Calculated properties

DFT-PBEsol gives zinc blende NTa an atomic volume of 13.1 A^3/atom. In experiments on NTa (P6/mmm), the volume is 11.28 Å³/atom (diffraction).

DFT (r2SCAN) predicts that MnSbTl (P4/nmm, No. 129) has an atomic volume of 28.2 A^3/atom.

r2SCAN+rVV10 gives Ba2S5Sc2 (Ima2, No. 46) an atomic volume of 27.2 A^3/atom.

Stillinger-Weber (force field) predicts that wurtzite CdS (P63mc, No. 186) ((0001) plane strained biaxially by +1%) has an atomic volume of 25.2 A^3/atom. Experiment gives unstrained CdS (P63mc) a volume of 25.12 Å³/atom (diffraction).

r2SCAN+rVV10 predicts that orthorhombic LiMgN has an atomic volume of 10.3 A^3/atom.

DFT (r2SCAN) predicts that La3TiBi5 (P63/mcm) has an atomic volume of 30.1 A^3/atom. In the lab, La3TiBi5 (P63/mcm) shows a volume of 29.26 Å³/atom (293 K, diffraction).

BKS (force field) predicts that beta-cristobalite SiO2 (I-42d) (-3% biaxial strain in the (001) plane) has an atomic volume of 16.0 A^3/atom. Experiment gives unstrained SiO2 (P3221) a volume of 12.57 Å³/atom (diffraction).

r2SCAN+rVV10 gives BLiO2 (Pmc21, No. 26) an atomic volume of 7.1 A^3/atom. As measured, BLiO2 (P21/c) has a volume of 9.26 Å³/atom (diffraction).

PET-OMAD-S (machine-learned potential) predicts that La3P4Sc (Pm-3m, No. 221) has an atomic volume of 25.1 A^3/atom.

DFT-PBEsol gives fluorite-type H2Lu an atomic volume of 10.2 A^3/atom. In the lab, H2Lu (Fm-3m) shows a volume of 10.62 Å³/atom (diffraction).

DFT-PBEsol predicts that Ca2IP (R-3m, No. 166) ((11-20) plane strained biaxially by -0.8%) has an atomic volume of 28.3 A^3/atom. Experiment gives unstrained Ca2IP (R-3m) a volume of 29.75 Å³/atom (diffraction).

r2SCAN+rVV10 gives AlSiCN (P3m1) an atomic volume of 10.6 A^3/atom.

DFT (r2SCAN) gives Ga4W (Im-3m, No. 229) an atomic volume of 20.0 A^3/atom.

PET-OMAD-S (machine-learned potential) predicts that MoN4Nb2Zr (P-6m2, No. 187) has an atomic volume of 10.6 A^3/atom.

DFT (r2SCAN) predicts that SnTi2 (P63/mmc, No. 194) has an atomic volume of 18.7 A^3/atom.

DFT-PBE gives AuCd-type MoPt an atomic volume of 15.4 A^3/atom.